Experiment gives KAg2SbS3 (P-1, 28 atoms per cell, 293 K, diffraction) a cell volume of 691.7 Å³.
Experiments find that H5C6NClF (Pbca, 112 atoms per cell, diffraction) has a cell volume of 1221 Å³.
Experiment gives HfS2 (hexagonal, P-3m1, 3 atoms per cell) a cell volume of 67.01 Å³.
Experiments find that V3As (Cr3Si type, Pm-3n, Z = 2) has a cell volume of 106.5 Å³.
Experiment gives MgTe (wurtzite, P63mc, Z = 2) a cell volume of 131.2 Å³.
Experiments find that Nb3Al (Pm-3n, 8 atoms per cell, powder) has a cell volume of 139.8 Å³.
Experiments find that NaPrSe2 (α-NaFeO2 type, R-3m, Z = 3, hexagonal axes) has a cell volume of 327.8 Å³.
Experiment gives Mo3B2 (D5a, tetragonal, P4/mbm, Z = 2) a cell volume of 113.3 Å³.
Experiments find that SiOs (P213, Z = 4, experimental value quoted from Göransson et al.) has a cell volume of 105.6 Å³.
Experiments find that PrBr3 (hexagonal, P63/m, Z = 2) has a cell volume of 237.9 Å³.
Experiment gives Nb3In (Pm-3n, 8 atoms per cell, annealed) a cell volume of 149.2 Å³.
Experiments find that C6H15O7N3 (C2/c, 124 atoms per cell, 293 K, diffraction) has a cell volume of 1057 Å³.